Computed values

Formula	Space group	lab value	Method	HSE06 bulk modulus [GPa]	G_HSE06 [GPa]	HSE06 Young's modulus [GPa]
BaZnAsF	No. 129	bulk modulus = 56 GPa (powder, synchrotron XRD in a diamond anvil cell to 17.5 GPa)	HSE06	52	31	78
nickel oxyhydroxide	No. 8	-	HSE06	116	59	152
Li3Nb3Mo4B20	No. 44	-	HSE06	277	248	573
BaTh2O2N2	No. 166	-	HSE06	139	60	158